Computed values

AuAlS2 (P2/c) by DFT-r2SCAN → ΔE_hull 53 meV atom⁻¹, cohesive energy (E_coh) 4.04 eV atom⁻¹, density 6.36 g/cm^3, spin-orbit-corrected formation energy per atom -0.794 eV atom⁻¹
Mg14GaBi (Amm2, #38) by DFT-r2SCAN → volume per atom 23 A^3/atom
MgCdTe2 (P3m1) by DFT-HSE06 → calculated direct gap Eg^dir 1.89 eV, calculated E_gap with SO coupling 1.52 eV, calculated spin-orbit-corrected direct band-gap energy 1.60 eV
Ca5GaAl2 (I4/mcm, #140) by DFT-r2SCAN → gallium site moment -0.08 μB
CuHF3 (P21/c, #14) by r2SCAN+U → E_f -1.8 eV atom⁻¹
TaV5Mo2 (I4/mmm, #139) by DFT-r2SCAN → R(450 nm) 53 %, R(550 nm) 58 %, R(633 nm) 58 %, R(650 nm) 58 %
V2Te3 (P21/m, #11) by DFT-r2SCAN → magnetic moment per atom 0.0 μB per atom
Ti4Mo3 (Cm, #8), biaxially strained by -2% in the (010) plane by DFT-PBEsol → DOS within ~0.2 eV of EF 1.174 states/eV per atom, E(ε) − E(0) 11.37 meV atom⁻¹, average in-plane stress (tensile positive) -5.946 GPa
CdRuNiPb (F-43m, #216) by DFT-PBEsol → volume per atom 16 A^3/atom
Tl4VCl7 (C2/m, #12) by DFT-HSE06 → calculated electronic band gap 2.1 eV
Sr2WO5 (C2/c, #15), negative charge carriers (e⁻) by r2SCAN + SOC → highest power factor normalised by the relaxation time at 300 K 8.3 ×10¹⁰ W/(m K² s), highest power factor normalised by the relaxation time at 600 K 21 ×10¹⁰ W/(m K² s), highest power factor normalised by the relaxation time at 900 K 32 ×10¹⁰ W/(m K² s)
TiWCoCu (Pmmm, #47), uniaxial [001] strain of -1% by HISS → lowest ω_opt(Γ) (< 0 if imaginary) 125.7 cm-1
Ca2CeN2 (R-3m) by r2SCAN+rVV10 → volume per atom 20 A^3/atom
Nd3FeGaSe7 (P63), (11-20) surface, ending in Nd over Nd and Se by DFT-r2SCAN → γ_surf 0.7 J/m^2
YPdF6 (P-1, #2) by DFT-r2SCAN → vibrational Helmholtz free energy at 50 K 47 meV atom⁻¹, vibrational Helmholtz free energy at 100 K 44 meV atom⁻¹, vibrational Helmholtz free energy at 200 K 29 meV atom⁻¹, vibrational Helmholtz free energy at 298 K 5 meV atom⁻¹, vibrational Helmholtz free energy at 600 K -107 meV atom⁻¹, vibrational Helmholtz free energy at 1000 K -314 meV atom⁻¹
AlGeTe3 (P21/m, #11) by BEEF-vdW → DOS within ~0.2 eV of EF 0.374 states/eV per atom
palmierite-type strontium orthovanadate by DFT (LDA) → calculated electronic band gap 3.6 eV; vs measured: band gap = 3.45 eV (powder, 295 K, UV-visible diffuse reflectance)
NaMnCl3 (R-3) by r2SCAN+U → maximum spin moment within an atomic sphere 4.50 μB
V12AuSi3 (Pmmm) by PBEsol+DMFT → max. long-lived d moment (PM state) 0.417 μB, instantaneous d-shell moment (maximum over sites) 1.919 μB
Ir4PdIn5 (P4/mmm) by DFT-r2SCAN (remark: metallic, and in good metals electrons carry most of the heat) → Pugh's ratio B/G 2.73, vl 4.36 km s⁻¹, speed of sound (transverse waves) 2.16 km s⁻¹, average speed of sound 2.43 km s⁻¹, Debye temperature 281 K, κph,min 0.73 W/mK
ZnFeO(AsO4) (P212121) by r2SCAN+U → Pugh's ratio B/G 1.62, vl 5.33 km s⁻¹, speed of sound (transverse waves) 3.10 km s⁻¹, average speed of sound 3.44 km s⁻¹, Debye temperature 439 K, κph,min 1.2 W/mK
Sc2Zn16Al (R3m, #160) by DFT-r2SCAN → partial DOS of Sc 3d states at EF per eV and Sc atom 0.66, partial DOS of Zn 3d states at EF per eV and Zn atom 0.005, partial DOS of Al 3p states at EF per eV and Al atom 0.18
Sr8AuGa2 (Cm, #8) by DFT-r2SCAN → total spin magnetization with SOC 0.78 μB per formula unit
CeRh3B2 (P6/mmm) by DFT-r2SCAN → electric field gradient (EFG) Vzz at rhodium nuclei -2.72 ×10²¹ V/m², EFG asymmetry parameter η at the Rh site 0.01, electric field gradient (EFG) Vzz at boron nuclei -0.13 ×10²¹ V/m², EFG asymmetry parameter η at the B site 0.00, modulus of the boron nuclear quadrupole coupling e²Qq/h 0.131 MHz, highest-frequency B NQR line 0.065 MHz
BaNi3Si2 (C2/m, #12) by DFT-r2SCAN → NN Ni–Si separation 2.20 Å, NN Ba–Si separation 3.33 Å
Cd0.107Mg0.893SiAs2 (I-42d, #122), random solid solution by DFT-HSE06 → energy of the lowest conduction band near the k-point (0.13, 0, 1) above the valence-band top 2.09 eV
KSr2NpCl8 (P2/m) by r2SCAN+U → saturation magnetic polarisation Js 0.12 T
Cr(PO4)F (P-1, #2) by r2SCAN+U → hole effective mass at 11° from the b axis 2.1 m₀, hole mass along an axis tilted 7° from [10−1] 8.8 m₀, effective mass of holes at 21° to the bc-plane normal 14 m₀
Na4NiRhO6 (C2, #5) by r2SCAN+U → saturation magnetic polarisation Js 0.090 T
CaLaNi4In2 (Pmm2, #25) by DFT-r2SCAN → NN Ni–Ni separation 2.50 Å, NN Ni–In separation 2.61 Å, NN La–Ni separation 2.63 Å, NN Ca–Ni separation 2.73 Å
RbNaTaBr6 (P-31c) by r2SCAN+rVV10 → ΔE_hull 91 meV atom⁻¹, cohesive energy (E_coh) 3.50 eV atom⁻¹, density 4.01 g/cm^3, spin-orbit-corrected formation energy per atom -1.362 eV atom⁻¹
Mn4GeSe8 (R-3m) by DFT-r2SCAN (remark: metallic, and in good metals electrons carry most of the heat) → Pugh's ratio B/G 1.42, vl 3.77 km s⁻¹, speed of sound (transverse waves) 2.27 km s⁻¹, average speed of sound 2.52 km s⁻¹, Debye temperature 265 K, κph,min 0.58 W/mK